First-principles data

Experimentally, MgWO4 (P2/c) has a volume of 11.00 Å³/atom (diffraction). When MgWO4 (space group P63mc) is calculated with DFT-HSE06, the volume is 26.0 A^3/atom.
We ran DFT-r2SCAN on cubic Li3VO4 (space group P-43m, #215) (temperature: 300) and found that its proportion of heat-carrying phonon scattering due to four-phonon interactions in an r2SCAN BTE calculation at 300 K is 6 % and its phonon mean free path at which the normalized cumulative κ_L reaches 0.5 (BTE with r2SCAN, T = 300 K) is 27.4 nm.
We ran DFT-r2SCAN on tetragonal Li2TlDyO4 (space group I-4m2, #119) (remark: 4f moments left out) and found that its net magnetic moment μ is 0.00 μ_B/atom.
We ran r2SCAN+rVV10 on rhombohedral LiBiNb2S4 (space group R-3m, #166) and found that its volume is 18.6 A^3/atom.
We ran DFT-r2SCAN on B2PN (space group P-4m2) and found that its a is 2.902 Å and its lattice parameter c is 4.136 Å.
We ran r2SCAN+rVV10 on rhombohedral KGeAs (space group R3m, #160) and found that its hot-hole cooling rate due to polar phonons is 0.297 eV/ps, its hot-hole mean free time for polar phonon emission is 38.4 fs, its hot-hole effective mass is 0.477 m_e and its dielectric factor 1/ε_∞ − 1/ε_0 in the Fröhlich cooling rate is 0.0220.
When AgI (cubic) is measured, the density is 5.683 g/cm³ (303 K). When AgI (wurtzite, P63mc) is measured, the band gap is 2.8 eV (300 K). When tetragonal AgI is calculated with HSE06+D3, the calculated direct gap E_g^dir is 2.27 eV, the D_calc is 6.65 g/cm3 and the formation energy with respect to competing phases is 13 meV per atom.
In the lab, CsVI3 (P63/mmc) shows a volume of 38.72 Å³/atom (diffraction). When hexagonal CsVI3 (space group P63/mmc, #194) is calculated with r2SCAN+rVV10, the volume is 38.0 A^3/atom.